formula & space group & system & expt. & functional & remark & result \\
\hline
Cs₂Cd₃Zr₂S₈ & P-1 & - & - & DFT (LDA) & doubtful: it includes the strain energy of another functional's geometry & formation energy -1.14 eV/atom \\
NiTa₂F₁₂ & P-1 & - & - & r2SCAN+U+rVV10 and HSE06 & - & electronic permittivity 2.28; ionic permittivity 2.98; refractive index 1.51; birefringence 0.008; reflectance below the gap 0.041; electronic polarisability 13.8 Å³ per formula unit \\
K2CuPd3F12 & C2/m & - & - & r2SCAN+U & - & electrons per atom (filled shells, K 3p) 6.0; band centre from the valence band top (filled shells, K 3p) -12.44 eV; electrons per atom (filled shells, Cu 3d) 9.1; band centre from the valence band top (filled shells, Cu 3d) -3.51 eV; electrons per atom (filled shells, Pd 4d) 8.0; band centre from the valence band top (filled shells, Pd 4d) -2.93 eV \\
Tl(HF)2(AsF6)F2 & P21/c & - & - & hybrid DFT (HSE06) & - & calculated band gap 3.95 eV \\
α′-Ag₃In & Pm-3m & +1.8% shear, axes [110] and [001] & - & DFT (r2SCAN) & - & density of states within about 0.2 eV of the Fermi level 0.290 states/eV per atom; mean Fermi velocity 12.67 10⁵ m/s; energy relative to the unstrained cell -0.012 meV/atom; shear stress 0.246 GPa \\
tetragonal Ba₂CaWO₆ (112)/cubic HfO₂ (110) interface, coincidence cell 2 & - & - & - & r2SCAN+rVV10 & - & work of separation 2.42 J/m²; shortest distance across 1.86 Å; interface dipole 0.120 eV \\
Cu₂NiSn & P4/mmm & - & Cu2NiSn (alloy, Fm-3m): formation enthalpy = -56.39 kJ/mol (298 K, tin solution drop calorimetry) & RPA@PBEsol & doubtful: it includes the strain energy of another functional's geometry & formation energy -0.09 eV/atom \\
glassy Ti–O (33.3 at.% Ti and 66.7 at.% O) & - & interstitial F (Fᵢ), averaged over sites & - & hybrid DFT (HSE06) & this method failed its lab check; a learned potential made the glass; the carrier often lies away from the defect & transition level above valence band (0/-1) 1.12 eV; transition level below conduction band (0/-1) 3.12 eV \\
BaCaZnP₂ & Cmc2₁ & - & - & r2SCAN and r2SCAN+rVV10 & - & highest polar longitudinal frequency 323 cm-1 \\
TaGa₂ & Cmcm & - & - & DFT (r2SCAN) & - & shear modulus 97.5 GPa; Young's modulus 241 GPa; Poisson ratio 0.24; density 11.1 g/cm³; hydrostatic bulk modulus 151 GPa; universal anisotropy index 0.63 \\
Ag2CuAsS4 & I-42m & (213) surface & - & r2SCAN+rVV10 & may be polar & surface energy 0.48 J/m2 \\
Y2PdGa2 & C2/m & (010) surface, 6.4 Å film & - & hybrid DFT (HSE06) & - & work function 3.76 eV \\
Ca₂SeTe & R-3m & - & - & rSCAN & - & volume 29.3 Å³/atom \\
Ti (10-10) contact to monolayer SnS & - & - & - & r2SCAN+rVV10 & the sheet didn't stay whole & unrelaxed work of separation 5.345 J/m²; work function of the contact 3.886 eV; change of vacuum level on adding the sheet 0.556 eV \\
TlWF6 & P-1 & - & - & r2SCAN+U & - & formation energy -2.65 eV/atom \\
hexagonal WO₃ & P6/mmm & +2% (11-20) biaxial strain & unstrained WO3 (P21/c): electron mass = 0.9 m_e (298 K, approximate value) & LAK & - & mean electron effective mass 0.31 m_e \\